Simulation summary

compound & symmetry & system & theory & remark & result & experiment \\
\hline
GaInO$_{4}$Zn & P2/m, no. 10 & Hf–Sn defect pair (Hf$_{\mathrm{In}}$–Sn$_{\mathrm{In}}$), ordered alloy & DFT-r2SCAN & - & complex binding energy ((Hf$_{\mathrm{In}}$-Sn$_{\mathrm{In}}$)[2+] formed from Hf$_{\mathrm{In}}$[+] + Sn$_{\mathrm{In}}$[+], positive if bound) -0.28 eV & - \\
Ca$_{0.7}$Zr$_{0.3}$O$_{1.3}$/4H-SiC heterojunction & - & - & r2SCAN with hybrid band edges & a learned potential made the glass; this method failed a lab check: barrier for electrons & ΔE$_{c}$ (Ca$_{0.7}$Zr$_{0.3}$O$_{1.3}$ relative to 4H-SiC) -0.135 eV & - \\
Hg$_{2}$La & P6/mmm, no. 191 & - & DFT-r2SCAN & - & zz component of the La electric-field-gradient tensor in its principal axis system 6.51 ×10²¹ V/m²; η$_{Q}$(La) 0.00; absolute value of the nuclear quadrupole coupling constant of lanthanum 32.4 MHz; highest-frequency La NQR line 6.94 MHz & - \\
La2Pd4CuAs3 & P-4m2 & - & DFT-r2SCAN & - & mean Bader basin volume V$_{Bader}$ of La 21.5 Å³; mean Bader basin volume V$_{Bader}$ of Pd 18.9 Å³; mean Bader basin volume V$_{Bader}$ of Cu 14.1 Å³; mean Bader basin volume V$_{Bader}$ of As 19.6 Å³ & - \\
C$_{7}$H$_{6}$CdN$_{4}$S$_{2}$ & P2$_{1}$/c, no. 14 & - & DFT-HSE06 & - & calculated smallest valence-to-conduction band separation at the same k-point 3.71 eV; calculated band gap in the presence of spin-orbit coupling 3.65 eV & - \\
Ca$_{3}$O$_{7}$Ti$_{2}$ & Cmc2$_{1}$, no. 36 & F atom occupying an O lattice site (F$_{\mathrm{O}}$), Wyckoff position 8b at (0.2, 0.19, 0.52) & r2SCAN with HSE06 band edges & - & (+/0) donor level above the valence band 4.06 eV; (+/0) donor level below the conduction band 0.00 eV & - \\
Au$_{2}$Cu & Cmcm, no. 63 & - & mBEEF & - & density of states within about 0.2 eV of the Fermi energy 0.267 states/eV per atom & - \\
FeHfP & Pnma, no. 62 & - & DFT-r2SCAN & - & elastic modulus c$_{11}$ 320 GPa; elastic modulus c$_{12}$ 146 GPa; elastic modulus c$_{13}$ 80.2 GPa; elastic modulus c$_{22}$ 294 GPa; elastic modulus c$_{23}$ 115 GPa; elastic modulus c$_{33}$ 261 GPa & - \\
brannerite-type MgV2O6 & C2/m & V vacancy & r2SCAN with HSE06 band edges & - & unpaired electron number in the q = +3 state 0.00; unpaired electron number in the q = +2 state 1; unpaired electron number in the q = +1 state 0.00; unpaired electron number in the q = 0 state 1; unpaired electron number in the q = -1 state 2; unpaired electron number in the q = -2 state 1 & - \\
BaCu$_{2}$S$_{2}$ & I4/mmm, no. 139 & - & PBE0 & - & calculated band gap E$_{g}$ 1.63 eV & BaCu2S2 (α, Pnma): band gap = 2.3 eV \\
full-Heusler AlCo$_{2}$Mn & - & +0.8% (001) biaxial strain & WC & - & net magnetic moment μ 1.01 Bohr magnetons per atom & unstrained AlCo2Mn (Fm-3m): saturation moment per atom = 0.99 μB (polycrystal, 5 K, SQUID magnetometry) \\
NbV2Sn & Ama2 & - & DFT-PBEsol & - & formation energy from the elements -0.12 eV/atom & - \\